First-principles data

Calculations on orthorhombic In2ZnNi2 (space group No. 71) with DFT-r2SCAN yield a reflectance (450 nm) of 47 %, a reflectance (550 nm) of 51 %, a reflectance (633 nm) of 53 % and a reflectance (650 nm) of 53 %. With DFT-r2SCAN, we obtain for tetragonal TiBaO3 (space group No. 99) ([100]–[001] shear strain: +3.6%) a median energy of the optical transitions of 7.118 eV, an energy relative to the unstrained cell of 4.815 meV/atom and a shear stress of 3.814 GPa. Calculations on rhombohedral Bi2Rh3S2 (space group No. 166) with DFT-r2SCAN yield a log moment slope with log volume of 5.95 and a hydrostatic bulk modulus of 102 GPa. Calculations on PrZnSbO (space group P4/nmm) (at 600 K) with DFT-r2SCAN yield a median speed (heat carriers along the best direction) of 1.8 km/s and a median lifetime (heat carriers along the best direction) of 2.4 ps. Calculations on MnFeB3 (space group Cmcm) with MACE-MPA-0 (machine-learned potential) yield a bulk modulus of 227 GPa. Calculations on orthorhombic Ag2BaSiO3Se (space group No. 35) with DFT-PBEsol yield a formation energy of -1.53 eV/atom. Calculations on stannite ZnCu2GeSe4 (space group No. 121) (under uniaxial strain of -2.4% in the [100] direction) with DFT-r2SCAN (remark: without LO-TO splitting) yield a highest zone-center phonon of 267 cm-1. Calculations on rhombohedral MoNbS4 (space group No. 160) (under an applied pressure of 1.5 GPa) with OFR2 (remark: doubtful: the average over energy may be far from the value at the Fermi level itself, and can even change the other way) yield a density of states within about 0.2 eV of the Fermi level of 0.448 states/eV per atom. Calculations on trigonal LaAgCs2I6 (space group No. 164) with r2SCAN+rVV10 yield a field gradient Vzz (Cs) of 0.68 ×10²¹ V/m², a field gradient's asymmetry (Cs) of 0.00, a quadrupole coupling size (Cs) of 0.057 MHz, a highest NQR line (Cs) of 0.012 MHz, a field gradient Vzz (Ag) of 2.56 ×10²¹ V/m² and a field gradient's asymmetry (Ag) of 0.00. Measurements on ZnGeP2 (I-42d) find a bulk modulus of 79 GPa (energy-dispersive x-ray diffraction in a diamond anvil cell). With r2SCANh, we obtain for chalcopyrite ZnGeP2 (space group No. 122) a bulk modulus of 87 GPa. With r2SCAN shifted to the HSE06 gap, we obtain for trigonal SrTlIO6 (space group No. 149) an onset of direct absorption at 1 per μm of 4.06 eV, a theoretical onset above band gap of 0.79 eV, an onset of direct absorption at 10 per μm of 4.68 eV, a direct absorption at 589 nm of 0.00 per μm and an efficiency of an ideal solar cell 0.5 μm thick by direct absorption of 0.5 %. Calculations on Li3NbS4 (space group I-43m) with DFT-r2SCAN yield a nearest neighbours (Nb–S) of 2.32 Å and a nearest neighbours (Li–S) of 2.57 Å. Calculations on orthorhombic In2ScY3N6 (space group No. 47) with SevenNet-l3i5 (machine-learned potential) yield a bulk modulus of 159 GPa. With DFT-r2SCAN, we obtain for the (10-13) face of hexagonal Ta7BiO19 (space group No. 188) (outermost layer TaO, subsurface TaO3 and Ta2O2 and, on the other side, outermost layer TaO3, subsurface Ta) a mean surface energy of 1.46 J/m² and a mean tensile surface stress averaged over directions of 0.8 N/m. Calculations on tetragonal OsV5Si2 (space group No. 115) with PET-OMat-S (machine-learned potential) yield an elastic constant C44 of 109.9 GPa, a Poisson's ratio (Hill average) of 0.261, a longitudinal speed of sound in a polycrystal of 6.842 km/s, a transverse speed of sound in a polycrystal of 3.889 km/s and an elastic Debye temperature of 547.0 K. With HSE06 + spin-orbit coupling, we obtain for CB electrons in monoclinic Bi2Ba5O2 (space group No. 12) a Seebeck coefficient at 600 K (doping 1e+18 per cm³) of -616 μV/K, a Seebeck coefficient at 600 K (doping 1e+19 per cm³) of -419 μV/K, a Seebeck coefficient at 600 K (doping 1e+20 per cm³) of -231 μV/K and a Seebeck coefficient at 600 K (doping 1e+21 per cm³) of -90 μV/K. Calculations on orthorhombic Zn3AuAg (space group No. 63) with DFT-r2SCAN yield a colour CIELAB (L*) of 88, a colour CIELAB (a*) of 0.00, a colour CIELAB (b*) of -1 and a colour CIELAB (C*) of 1. Calculations on tetragonal PtK2Cl4 (space group No. 123) with r2SCAN+rVV10 and r2SCAN yield a strongest infrared line of 315 cm-1, a strongest infrared line's intensity of 140 km/mol, a total infrared intensity of 441 km/mol and a highest polar longitudinal frequency of 326 cm-1. Calculations on LiFePO4 (space group Cmcm) with r2SCAN+U yield an electrons per atom (filled shells, Fe 3d) of 6.2, a band centre from the valence band top (filled shells, Fe 3d) of -3.29 eV, an electrons per atom (filled shells, P 3p) of 1.1, a band centre from the valence band top (filled shells, P 3p) of -6.92 eV, an electrons per atom (filled shells, O 2p) of 5.1 and a band centre from the valence band top (filled shells, O 2p) of -4.65 eV. As measured, unstrained AlAgO2 (P63/mmc) has a volume of 11.09 Å³/atom (diffraction). Calculations on delafossite AlAgO2 (space group No. 166) (-1% (0001) biaxial strain) with LAK yield a volume of 11.2 Å³/atom. In experiments on unstrained SiO2 (C2/c), the volume is 11.39 Å³/atom (diffraction). Calculations on coesite (SiO2) (-2% (100) biaxial strain) with Vashishta (force field) yield a volume of 11.4 Å³/atom. Calculations on monoclinic InAu2Sr2 (space group No. 15) with DFT-r2SCAN yield an electrons per atom (filled shells, Au 5d) of 9.8, a band centre from the Fermi level (filled shells, Au 5d) of -4.69 eV, an electrons per atom (filled shells, In 5s) of 1.6, a band centre from the Fermi level (filled shells, In 5s) of -5.40 eV, an electrons per atom (filled shells, In 5p) of 3.0 and a band centre from the Fermi level (filled shells, In 5p) of -2.00 eV. With WC, we obtain for hexagonal MoN (space group No. 194) a density of states within about 0.2 eV of the Fermi level of 0.391 states/eV per atom. Calculations on Fe3Al2Si4 (space group Cmcm) (at 300 K) with DFT-r2SCAN yield a lattice thermal conductivity of 8.2 W/(m K), an isotopically pure lattice thermal conductivity of 8.3 W/(m K), a lattice thermal conductivity in 100 nm grains of 6.0 W/(m K), a lattice thermal diffusivity of 2.9 mm²/s, an isochoric heat capacity of 2.83 MJ/(m³ K) and a heat capacity weighted anharmonic linewidth percent of frequency of 0.97.